r²SCAN+rVV10 predicts that Ba7Cu2Bi (Cmc21) has a shear modulus of elasticity of 8 GPa and an E-modulus of 21 GPa.
r2SCAN gives CaNb3Se6 (P63/mcm, no. 193) a shear modulus of elasticity of 37.0 GPa, an E-modulus of 91.5 GPa, a Poisson's ratio ν of 0.24, a mass density of 5.55 g/cm³, a bulk modulus of elasticity of 55.2 GPa and a universal anisotropic index of 0.57.
r2SCAN gives YBO3 (yttrium orthoborate) (Cmcm, no. 63) a shear modulus of elasticity of 102 GPa, an E-modulus of 256 GPa, a Poisson's ratio ν of 0.26, a mass density of 4.50 g/cm³, a bulk modulus of elasticity of 173 GPa and a universal anisotropic index of 0.20. In experiments on YBO3 (monoclinic pseudo-vaterite, C2/c), the bulk modulus is 164 GPa (high-pressure powder XRD).
r2SCAN gives V5Ir4Pt (P4/mmm, no. 123) a shear modulus of elasticity of 126 GPa, an E-modulus of 329 GPa, a Poisson's ratio ν of 0.30, a mass density of 14.7 g/cm³, a bulk modulus of elasticity of 274 GPa and a universal anisotropic index of 0.79.
r²SCAN+rVV10 gives Pt2SnSe6 (C2/m, no. 12) a shear modulus of elasticity of 24.1 GPa, an E-modulus of 60.7 GPa, a Poisson's ratio ν of 0.26, a mass density of 7.73 g/cm³, a bulk modulus of elasticity of 31.9 GPa and a universal anisotropic index of 3.9.
r2SCAN gives SrCdO2 (R-3m) a shear modulus of elasticity of 43 GPa and an E-modulus of 115 GPa.
r2SCAN predicts that orthorhombic SrIrO3 has a shear modulus of elasticity of 65 GPa.
r2SCAN predicts that Mg2TiRh5B2 (P4/mbm, no. 127) has a shear modulus of elasticity of 95.4 GPa, an E-modulus of 247 GPa, a Poisson's ratio ν of 0.29, a mass density of 8.12 g/cm³, a bulk modulus of elasticity of 200 GPa and a universal anisotropic index of 0.16.
r2SCAN predicts that Ti3Al4C6 (R-3m, no. 166) has a shear modulus of elasticity of 138 GPa, an E-modulus of 338 GPa, a Poisson's ratio ν of 0.23, a mass density of 3.83 g/cm³, a bulk modulus of elasticity of 207 GPa and a universal anisotropic index of 0.12.
r2SCAN predicts that Zr3CoIr2Al3 (P-62m, no. 189) has a shear modulus of elasticity of 63.0 GPa, an E-modulus of 168 GPa, a Poisson's ratio ν of 0.33, a mass density of 8.78 g/cm³, a bulk modulus of elasticity of 166 GPa and a universal anisotropic index of 1.7.
r2SCAN gives CuZr4Se8 (F-43m, no. 216) a shear modulus of elasticity of 25.7 GPa, an E-modulus of 66.9 GPa, a Poisson's ratio ν of 0.30, a mass density of 5.47 g/cm³, a bulk modulus of elasticity of 56.7 GPa and a universal anisotropic index of 0.24.
r2SCAN gives CaZr2Ir3 (P4/mmm) a shear modulus of elasticity of 40.4 GPa, an E-modulus of 110 GPa, a Poisson's ratio ν of 0.36, a mass density of 11.8 g/cm³, a bulk modulus of elasticity of 131 GPa and a universal anisotropic index of 1.6.